Simulation summary

r2SCAN+U shifted to the HSE06 gap run on CsIn2CrF6 in Pnnm, No. 58 finished: threshold energy for direct absorption of 1 per micrometer = 3.91 eV, calculated absorption onset relative to the band gap = 0.17 eV, threshold energy for direct absorption of 10 per micrometer = 4.77 eV, optical absorption coefficient for vertical transitions at a wavelength of 589 nm = 0.00 per μm, ideal solar cell efficiency η (thickness L = 0.5 μm, direct absorption) = 0.1 %
r2SCAN meta-GGA run on W3MnB3 in Cmcm, No. 63 finished: E_form = -0.38 eV/atom
r2SCAN meta-GGA run on Y3Ni6N in Pm-3m, No. 221 finished: calculated energy gap = 0.00 eV
r2SCAN+rVV10 run on Cs5GaBr6 in C2/m, No. 12 finished: convex hull distance ΔE_hull = 103 meV per atom, cohesive energy (E_coh) = 3.06 eV/atom, calculated density = 3.83 g cm⁻³
r2SCAN meta-GGA run on ZrVB4 in Pbam, No. 55 finished: density of states at the Fermi level = 0.21 per eV per atom
a dielectric-dependent hybrid+SOC run on SrSn0.25Ti0.75O3/Ba0.5Pb0.5Zr0.75Ge0.25O3, pseudomorphic on KTaO3(001) finished: Ev(SrSn0.25Ti0.75O3) - Ev(Ba0.5Pb0.5Zr0.75Ge0.25O3) = -0.676 eV, calculated Eg(SrSn0.25Ti0.75O3) = 3.74 eV, calculated Eg(Ba0.5Pb0.5Zr0.75Ge0.25O3) = 4.61 eV
r2SCAN+rVV10 run on C17H18Br2N2O in C2/c, No. 15 finished: conduction-band effective mass = 2.40 m_e
r2SCAN+rVV10 run on Sr2LaGaO in P4/mmm, No. 123 finished: La quadrupolar coupling constant CQ (absolute value) = 42.6 MHz, highest pure quadrupole resonance frequency of lanthanum = 9.13 MHz, Vzz(Ga) = -0.21 ×10²¹ V/m², asymmetry parameter of the electric field gradient at Ga = 0.00, Ga quadrupolar coupling constant CQ (absolute value) = 0.886 MHz, highest pure quadrupole resonance frequency of gallium = 0.443 MHz
r2SCAN+U run on MnInAsO6 in P312 finished: net spin moment = 0.00 Bohr magnetons per atom
r2SCAN+rVV10 run on Y3SnSe2 in C2/c finished: DOS-weighted average of E − EF over occupied Se 4p states = -4.87 eV
r2SCAN meta-GGA run on Cr3NiSi4 (11-20) surface in R3, No. 146 finished: E_surf = 1.90 J/m2
r2SCAN meta-GGA run on Ti5Ir4Zn in P4/mmm, No. 123 finished: colour parameter L* = 74, CIELAB a* = 1, CIE b* = -1, C* value in CIELAB color space = 2
r2SCAN+U run on AcNp2O8 in Cm, No. 8 finished: net spin moment = 0.09 Bohr magnetons per atom
DFT (PBEsol) run on CaSrSb in I4/mmm (remark: doubtful: differences from other cells or methods may come from unequal k-meshes, smearings or other settings) finished: mean coefficient of linear thermal expansion at T = 300 K = 21.57 10⁻⁶/K, in-plane (⊥ c) coefficient of linear thermal expansion at 300 K = 28.00 10⁻⁶/K, linear expansion coefficient α∥c at 300 K = 8.711 10⁻⁶/K, Grüneisen coefficient at a temperature of 300 K = 1.616
r2SCAN+D3(BJ) run on N3Cl in Cmc21, at 1 GPa finished: average volume per atom = 15.4 Å³ per atom
HSE06 hybrid DFT run on half-Heusler DyNiBi (111) surface, Dy-terminated, with Ni beneath, from the bulk band edges (remark: 4f levels left out) finished: surface EA = 2.83 eV
r2SCAN+SOC run on K4TlY3O8 in R-3m, No. 166 finished: spin splitting ΔEVB = 0.00 meV, valence-band spin-splitting coefficient α = 0.00 eV Å, SOC-induced conduction-band spin splitting = 0.00 meV, coefficient α of the linear-in-k spin splitting in the conduction band = 0.00 eV Å
r2SCAN meta-GGA run on PbCdGeO5 in C2/c, No. 15 finished: number of electrons in occupied 6s states per Pb atom = 0.9, occupied Pb 6s band center relative to the valence band maximum = -6.87 eV, number of electrons in occupied 6p states per Pb atom = 0.9, occupied Pb 6p band center relative to the valence band maximum = -3.33 eV, number of electrons in occupied 4d states per Cd atom = 9.9, occupied Cd 4d band center relative to the valence band maximum = -6.11 eV
HSE06 hybrid DFT run on MgV2O2F8, neutral F vacancy (site 2 of 3) in a sheet, 26-atom cell finished: calculated largest eigenvalue gap in the neighborhood of the Fermi level = 3.279 eV, calculated HOMO-LUMO gap = 0.437 eV, net spin magnetisation per cell = 1 μB, maximum local spin moment = 0.368 μB
r2SCAN meta-GGA run on L12 TaRh3 in Pm-3m, No. 221, under uniaxial strain of -1.2% in the [001] direction finished: minimum optical phonon frequency ω_min at the Γ point (imaginary modes negative) = 125.3 cm-1
r2SCAN+SOC run on Na2OsO4 in P-62m, No. 189, electrons (remark: The undoped crystal's own electrons and holes change the coefficient by 10 μV/K or more up to 10¹⁸ per cm³ at 300 K, up to 10²⁰ at 600 K and up to 10²¹ at 900 K, and the second set's often at heavier doping and lower temperature too. Those values, of which some even have their sign reversed, hang on the gap, and on giving electrons and holes the same relaxation time. r2SCAN usually makes a gap too narrow. HSE06 gives these bands a gap of 1.79 eV; The electrons are so heavy that they may hop rather than move in bands, which the calculation assumes) finished: thermopower at 300 K for a doping level of 1e+18 cm⁻³ = -762 μV K⁻¹, thermopower at 300 K for a doping level of 1e+19 cm⁻³ = -585 μV K⁻¹, thermopower at 300 K for a doping level of 1e+20 cm⁻³ = -386 μV K⁻¹, thermopower at 300 K for a doping level of 1e+21 cm⁻³ = -191 μV K⁻¹
PET-OMAD-S (machine-learned potential) run on RbNa2BN2 in I4/mmm (remark: without LO-TO splitting) finished: ω_max(Γ) = 1630 cm-1
r2SCAN meta-GGA run on Sc5Al2Bi in I4/mcm, No. 140 finished: Fermi-level DOS including spin-orbit effects = 0.65 per eV per atom
DFT-LDA run on L12 Fe3Ga, +3% [001]/[110] shear strain finished: electronic DOS in a window of about ±0.2 eV centered on the Fermi energy = 0.475 states/eV per atom, average band velocity magnitude at EF = 2.906 10⁵ m/s, electron spin polarization in an energy window around EF = -27.91 %, maximum local spin moment = 2.355 μB, E_strain = 4.562 meV per atom, τ_shear = 4.269 GPa [observed: unstrained Fe3Ga (Fm-3m): ordered moment = 2.5 μB (for Fe)]
r2SCAN meta-GGA run on Hf5ZrAl3 in P6_3/mcm, No. 193 finished: reflectance trough wavelength = 600 nm, reflectivity at the dip wavelength = 46 %
HSE06 hybrid DFT run on K3ZnF6 in P2_1/c, No. 14 finished: max abs(m) in Zn atomic spheres = 0.32 μB, max abs(m) in F atomic spheres = 0.21 μB
r2SCAN+rVV10 run on monoclinic TaAs2 (20-1) on a monoclinic Ta2O5 (110) substrate finished: minimum atom–atom distance between film and substrate = 1.93 Å, interface dipole = 0.565 eV
r2SCAN meta-GGA run on TaMo5Ir6 in Pmm2, No. 25 finished: E_form = -0.39 eV/atom
r2SCAN with HSE06 band edges run on Ag2BeGeSe4 in I-4, interstitial H finished: trap level Et − Ev (-/+) = 1.20 eV, trap depth Ec − Et (-/+) = 0.49 eV
r2SCAN+SOC run on Ba3SrSi8O8N8 in P1, No. 1, holes finished: thermopower at 600 K for a doping level of 1e+18 cm⁻³ = 693 μV K⁻¹, thermopower at 600 K for a doping level of 1e+19 cm⁻³ = 495 μV K⁻¹, thermopower at 600 K for a doping level of 1e+20 cm⁻³ = 299 μV K⁻¹, thermopower at 600 K for a doping level of 1e+21 cm⁻³ = 129 μV K⁻¹
r2SCAN+rVV10 with HSE06 band edges run on Ba4O3 in P-43m, No. 215, H_i defect, optimal growth conditions for forming the defect finished: defect formation energy ΔHD,q (q = 0, EF = EV) = 0.43 eV, defect formation energy ΔHD,q (q = -1, EF = EV) = 0.76 eV
r2SCAN+rVV10 run on rhombohedral ZrCl2 (0001) on a tetragonal HgCdTe2 (100) [zincblende (110)] substrate finished: work of separation = 0.16 J/m2, minimum atom–atom distance between film and substrate = 3.52 Å, interface dipole = -0.14 eV